Within r²SCAN+rVV10, amorphous Hf<sub>0.71</sub>Al<sub>0.29</sub>O<sub>0.76</sub>N<sub>0.73</sub> (remark: a learned potential made the glass) is found to have a specific mass of 8.52 g/cm^3.

orthorhombic ScNi<sub>4</sub>Si (Cmmm, orthorhombic) was studied in r²SCAN, where its volumetric mass density equals 6.82 g/cm^3, its energy relative to the most stable decomposition products equals 5 meV/atom, its atomisation energy per atom equals 5.11 eV/atom and its N(E<sub>F</sub>) equals 0.62 per eV per atom.

orthorhombic RuAl<sub>3</sub> (Cmcm, orthorhombic) was studied in r²SCAN, where its volumetric mass density equals 5.050 g/cm^3, its mean nearest-neighbour (NN) spacing equals 2.541 Å, its cell parameter a equals 3.063 Å, its cell length b equals 9.414 Å, its unit-cell edge length c equals 8.304 Å and its average of the 9 shortest interatomic distances from the Ru site equals 2.575 Å.

Within r²SCAN, trigonal LiCaFeN<sub>2</sub> (P3m1, trigonal) is found to have a volumetric mass density of 3.81 g/cm^3, an energy relative to the most stable decomposition products of 61 meV/atom and an atomisation energy per atom of 4.23 eV/atom.

monoclinic BiPdO<sub>2</sub> (P2<sub>1</sub>/m, monoclinic) was studied in r²SCAN, where its volumetric mass density equals 8.96 g/cm^3, its energy relative to the most stable decomposition products equals 179 meV/atom, its atomisation energy per atom equals 3.80 eV/atom and its N(E<sub>F</sub>) equals 0.21 per eV per atom.

Within r²SCAN, PtTeSe (Pmn21) is found to have a volumetric mass density of 9.488 g/cm^3, a mean nearest-neighbour (NN) spacing of 2.619 Å, a cell parameter a of 4.022 Å, a cell length b of 5.555 Å, a unit-cell edge length c of 6.293 Å and an average of the 6 shortest interatomic distances from the Pt site of 2.640 Å.

Within r²SCAN+rVV10, amorphous (Ta<sub>2</sub>O<sub>5</sub>)<sub>0.85</sub>(Al<sub>2</sub>O<sub>3</sub>)<sub>0.15</sub> (remark: a learned potential made the glass) is found to have a specific mass of 7.03 g/cm^3.

Within r²SCAN, monoclinic Al<sub>3</sub>O<sub>4</sub>(OH) (Cc, monoclinic) is found to have a volumetric mass density of 3.68 g/cm^3, an energy relative to the most stable decomposition products of 180 meV/atom and an atomisation energy per atom of 5.80 eV/atom.

tetragonal LaPd<sub>2</sub>BiSb (P4/nmm, tetragonal) was studied in r²SCAN, where its volumetric mass density equals 9.47 g/cm^3.

Within GGA-PBEsol, hexagonal LiAuSb (P6<sub>3</sub>/mmc, hexagonal) is found to have a volumetric mass density of 9.20 g/cm^3, an energy relative to the most stable decomposition products of 98 meV/atom and a N(E<sub>F</sub>) of 0.30 per eV per atom.

Within r²SCAN+rVV10, tetragonal Pd<sub>5</sub>InSe<sub>2</sub> (I4/mmm, tetragonal) is found to have a volumetric mass density of 9.23 g/cm^3, an energy relative to the most stable decomposition products of 22 meV/atom, an atomisation energy per atom of 4.21 eV/atom and a N(E<sub>F</sub>) of 0.45 per eV per atom.

Within r²SCAN, anti-Ruddlesden–Popper Ca<sub>4</sub>As<sub>2</sub>O (I4/mmm, tetragonal) is found to have a volumetric mass density of 3.401 g/cm^3, a mean nearest-neighbour (NN) spacing of 2.572 Å, a cell parameter a of 4.547 Å, a unit-cell edge length c of 15.40 Å and an average of the 9 shortest interatomic distances from the As site of 3.155 Å. Experimentally, it has a = 4.537 Å.

amorphous Al<sub>0.89</sub>Si<sub>0.11</sub>O<sub>0.698</sub>N<sub>0.571</sub> was studied in r²SCAN+rVV10 (remark: a learned potential made the glass), where its gravimetric density equals 3.126 g/cm^3, its Young's modulus of elasticity equals 198.931 GPa, its mean cationic coordination number ⟨CN⟩ equals 4.218, its average bond length equals 1.830 Å and its formation energy equals -2.295 eV/atom.

Within r²SCAN+rVV10, Bi7Te5 (P-3m1) is found to have a volumetric mass density of 8.39 g/cm^3, an atomisation energy per atom of 2.69 eV/atom and a N(E<sub>F</sub>) of 0.317 per eV per atom.

Within r²SCAN, hexagonal ScNiZn<sub>4</sub> (P-6m2, hexagonal) is found to have a volumetric mass density of 6.836 g/cm^3, a mean nearest-neighbour (NN) spacing of 2.540 Å, a cell parameter a of 4.967 Å, a unit-cell edge length c of 4.152 Å and an average of the 18 shortest interatomic distances from the Sc site of 3.114 Å.

cubic ordered W<sub>0.375</sub>Mo<sub>0.625</sub> (Im-3m, cubic) was studied in r²SCAN, where its volumetric mass density equals 13.60 g/cm^3, its mean nearest-neighbour (NN) spacing equals 2.734 Å, its cell parameter a equals 6.315 Å and its average of the 8 shortest interatomic distances from the W site equals 2.734 Å.

AlTi4ON2 (P63/mmc) was studied in r²SCAN, where its volumetric mass density equals 4.79 g/cm^3, its energy relative to the most stable decomposition products equals 32 meV/atom, its atomisation energy per atom equals 6.15 eV/atom and its N(E<sub>F</sub>) equals 0.42 per eV per atom.

Within r²SCAN, RbNa2Tl2In2I7 (I4/mmm) is found to have a volumetric mass density of 4.68 g/cm^3, an energy relative to the most stable decomposition products of 27 meV/atom and an atomisation energy per atom of 2.49 eV/atom.

Within r²SCAN, tetragonal LiAlGeSiN<sub>4</sub> (I-4, tetragonal) is found to have a volumetric mass density of 3.90 g/cm^3, an energy relative to the most stable decomposition products of 21 meV/atom and an atomisation energy per atom of 5.16 eV/atom.

Within r²SCAN, hexagonal Mo<sub>3</sub>GaC<sub>2</sub> (P6<sub>3</sub>/mmc, hexagonal) is found to have a volumetric mass density of 8.539 g/cm^3, a mean nearest-neighbour (NN) spacing of 2.223 Å, a cell parameter a of 3.068 Å, a unit-cell edge length c of 18.20 Å and an average distance from the Mo site to its first coordination shell of 2.142 Å.

Within r²SCAN, hexagonal Nb<sub>3</sub>As<sub>2</sub>Te (P-6m2, hexagonal) is found to have a volumetric mass density of 8.14 g/cm^3, an energy relative to the most stable decomposition products of 117 meV/atom, an atomisation energy per atom of 5.14 eV/atom and a N(E<sub>F</sub>) of 0.47 per eV per atom.

Within r²SCAN+rVV10, amorphous Si<sub>0.94</sub>Zr<sub>0.06</sub>O<sub>1.263</sub>N<sub>0.491</sub> (remark: a learned potential made the glass) is found to have a specific mass of 2.69 g/cm^3.

monoclinic ordered BeSiAs<sub>0.5</sub>P<sub>1.5</sub> (C2, monoclinic) was studied in r²SCAN+rVV10, where its volumetric mass density equals 2.93 g/cm^3, its energy relative to the most stable decomposition products equals 4 meV/atom and its atomisation energy per atom equals 4.30 eV/atom.

Within r²SCAN+rVV10, rhombohedral ordered Mg<sub>0.8</sub>Cd<sub>0.2</sub>Se (R3m, rhombohedral) is found to have a volumetric mass density of 3.79 g/cm^3, an energy relative to the most stable decomposition products of 21 meV/atom and an atomisation energy per atom of 3.51 eV/atom.